Computed values

In the lab, WO3 (P21/c) shows an electronic permittivity of 5 (300 K), a refractive index of 2.5 (single crystal, 298 K, mean of principal indices, modified Chaulnes method) and a size of the birefringence of 0.42 (single crystal, 298 K, maximum birefringence, modified Chaulnes method).
Q: What does r2SCAN meta-GGA give for tetragonal tungstia (No. 129) (remark: has imaginary modes)?
A: The clamped-ion dielectric permittivity ε(∞) is 5.82, the optical index n is 2.41, the Δn is 0.514, the normal-incidence reflectance below the band gap is 0.171, the α$_{e}$ is 8.21 Å³ per formula unit and the highest longitudinal-optic (LO) polar mode frequency is 1056 cm⁻¹.

Q: What does r2SCAN+rVV10 give for C$_{16}$H$_{10}$F$_{8}$I$_{2}$O$_{3}$S (No. 2)?
A: The mean C Bader volume is 8.6 Å^3, the mean H Bader volume is 5.5 Å^3, the mean O Bader volume is 15.5 Å^3, the mean S Bader volume is 15.8 Å^3, the mean I Bader volume is 42.2 Å^3 and the mean F Bader volume is 15.2 Å^3.

Experiment gives PbI2 (P63mc) a band gap of 2.54 eV (4-layer polytype, 1.5 K).
Q: What does r2SCAN + spin-orbit coupling give for plumbous iodide (No. 186)?
A: The bandgap (r2SCAN, SOC included) is 1.75 eV.

Task: estimate the r2SCAN meta-GGA result for Mg$_{2}$Pd$_{2}$PtSc$_{5}$ (No. 127).
Answer: DOS(E$_{F}$) 0.68 per eV per atom

In the lab, unstrained CdO (Fm-3m) shows a volume of 12.94 Å³/atom (diffraction).
Q: What does DFT-LDA give for rock salt cadmium monoxide (-3% uniaxial strain along [001])?
A: The V/N is 12.4 Å3/atom.

Experiment gives CrCl3 (C2/m) a formation enthalpy of -560 kJ/mol (monoclinic).
Task: estimate the PBE+D3 result for chromic chloride (No. 12) (remark: D3 may have made this false).
Answer: formation enthalpy -1.29 eV per atom

Task: estimate the r2SCAN meta-GGA result for CrFeGaMn (No. 119).
Answer: average QTAIM charge of Cr 0.45 e, average QTAIM charge of Mn 0.18 e, average QTAIM charge of Fe -0.21 e and average QTAIM charge of Ga -0.42 e

Q: What does r2SCAN meta-GGA give for a (110)-oriented surface of Bi$_{2}$GeO$_{5}$ (No. 36) (Bi-terminated, with O and O beneath)?
A: The Bi surface-atom displacement along the outward normal, referenced to the slab center is 0.12 Å.

Task: estimate the r2SCAN meta-GGA result for CoMn$_{3}$V$_{4}$ (No. 47).
Answer: NN V–Co separation 2.51 Å and NN V–Mn separation 2.52 Å

Q: What does r2SCAN meta-GGA give for NiPtRhZn (No. 119)?
A: The interband ε$_{2}$ at 3 eV is 14 and the interband ε$_{2}$ at 5 eV is 6.2.

Task: estimate the r2SCAN+rVV10 result for AsAu$_{2}$BiK$_{4}$ (No. 38).
Answer: mean K Bader volume 23.4 Å^3, mean Au Bader volume 35.3 Å^3, mean Bi Bader volume 49.0 Å^3 and mean As Bader volume 39.8 Å^3

Q: What does DD-RSH-CAM give for an oxygen vacancy defect (Vac$_\text{O}$) in cadmium pyroborate (No. 2) (site 2i at 0.27 0.7 0.06) (remark: further charges may be stable)?
A: The charge-state transition level (+2/0) referenced to the VBM is 4.10 eV and the charge-state transition level (+2/0) under the CBM is 2.16 eV.

Task: estimate the r2SCAN meta-GGA result for AuGePr (No. 186).
Answer: bulk modulus K 91 GPa

Q: What does r2SCAN meta-GGA give for Au$_{4}$CaGe (No. 51)?
A: The worst-axis ρ$_{0λ}$ is 32.9 ×10⁻¹⁶ Ω m².

Q: What does r2SCAN+rVV10 give for amorphous In38Al29Sn17Ga16 oxide (remark: a learned potential made the glass)?
A: The dens. is 5.718 g cm⁻³, the E is 130.798 GPa, the mean coordination of the cations is 5.255, the mean bond length is 2.014 Å and the energy of formation from the elements is -2.206 eV per atom.

Q: What does r2SCAN meta-GGA give for Sr6CaZr(BO3)6 (R-3)?
A: The elastic stiffness constant C$_{15}$ is 9.0 GPa.

Q: What does r2SCAN+U+rVV10 give for C12H18Mn3N4O18 (P-1)?
A: The m$_{h}$* (2° from a) is 2.6 mₑ.

Task: estimate the r2SCAN meta-GGA result for Ca2Au3InAl4 (P-4m2) (remark: metallic, and in good metals electrons carry most of the heat).
Answer: B/G ratio 2.82, v$_{l}$ 4.11 km/s, transverse acoustic velocity 2.02 km/s, v$_{m}$ 2.26 km/s, T$_{D}$ 245 K and minimum lattice thermal conductivity 0.60 W/m-K

Task: estimate the DFT (PBEsol) result for H$_{4}$La$_{4}$S$_{2}$SeTe (No. 12).
Answer: hole effective mass m$_{h}$* harmonically averaged over directions 0.686 mₑ, modulus of rigidity (Hill average) 52.16 GPa, E$_{VRH}$ 128.1 GPa, Γ-point frequency of the computational cell's topmost phonon branch 1080 cm⁻¹, formation energy referenced to the P$\bar{3}$m1 phases of La$_{2}$STeH$_{2}$ and La$_{2}$SSeH$_{2}$ 10.88 meV/atom and Hill-averaged Poisson ratio 0.228

Task: estimate the r2SCAN meta-GGA result for Pd$_{2}$SrTi (No. 123).
Answer: interband ε$_{2}$ at 0.5 eV 35, interband ε$_{2}$ at 0.75 eV 49, interband ε$_{2}$ at 1 eV 37, interband ε$_{2}$ at 1.25 eV 23, interband ε$_{2}$ at 1.5 eV 22 and interband ε$_{2}$ at 2 eV 13

Q: What does DFT-LDA give for Ge$_{4}$Nb$_{2}$TiZr$_{3}$ (No. 38) (+6.75% shear strain between [001] and [010])?
A: The electronic density of states near the Fermi level (within about 0.2 eV) is 0.508 states/eV per atom.

Q: What does HSE06 hybrid DFT give for F$_{12}$FeH$_{3}$K$_{4}$Na$_{2}$ (No. 3)?
A: The highest Fe on-site moment magnitude within atom-centered spheres is 4.11 μB.

Q: What does r2SCAN+U+rVV10 give for HgMnCl4 (R-3m)?
A: The site-averaged Mn spin moment (incl. induced contributions) is 5 μB.

Q: What does r2SCAN with HSE06 band edges give for the oxygen self-interstitial (O$_\text{i}$) in MoO$_{7}$TeZn$_{2}$ (No. 4) (in the growth that favours it most) (remark: further charges may be stable)?
A: The formation energy E$_{f}$ of the defect with charge +1 for a Fermi level at the top of the valence band is 0.88 eV, the formation energy E$_{f}$ of the defect with charge 0 for a Fermi level at the top of the valence band is 1.84 eV and the formation energy E$_{f}$ of the defect with charge -2 for a Fermi level at the top of the valence band is 7.27 eV.

Task: estimate the HSE06 hybrid DFT result for LiNaSSe$_{3}$V$_{2}$ (No. 12) (+3% biaxial strain in the (001) plane, other dimensions held).
Answer: electron effective mass m* 0.51 mₑ

Task: estimate the DFT (PBEsol) result for BeCsP (No. 194).
Answer: lowest zone-centre optic mode frequency (negative when imaginary) 42.62 cm⁻¹

Task: estimate the r2SCAN meta-GGA result for Ca$_{2}$MgZn (No. 123).
Answer: NN Ca–Zn separation 3.16 Å and NN Ca–Mg separation 3.46 Å

Task: estimate the PET-OMat-S (machine-learned potential) result for Al$_{2}$GaN$_{3}$ (No. 164) (at 8 GPa).
Answer: V/N 8.6 Å3/atom

Task: estimate the r2SCAN+rVV10 result for amorphous Si57H30N13 at 2.088 g/cm³ (remark: a learned potential made the glass).
Answer: E 79.302 GPa, mean coordination number ⟨r⟩ 3.809, mean bond length 2.169 Å, energy of formation from the elements -0.074 eV per atom and pressure 1.005 GPa

Q: What does r2SCAN+rVV10 give for AlGaTe$_{2}$ (No. 160)?
A: The bulk modulus K is 26 GPa.

Task: estimate the r2SCAN meta-GGA result for a neutral O vacancy in PtP2O7 (P21/c) (site 4e at 0.28 0.6 0.6, O-rich).
Answer: unrelaxed E$_{form}$ 4.25 eV and net moment change 0.0 μB

Q: What does PBEsol+U give for Ba$_{2}$CaO$_{6}$Re (No. 2)?
A: The clamped-ion dielectric permittivity ε(∞) is 11.4, the ε$_{ionic}$ is 18.0, the optical index n is 3.38, the Δn is 0.613, the normal-incidence reflectance below the band gap is 0.295 and the α$_{e}$ is 26.7 Å³ per formula unit.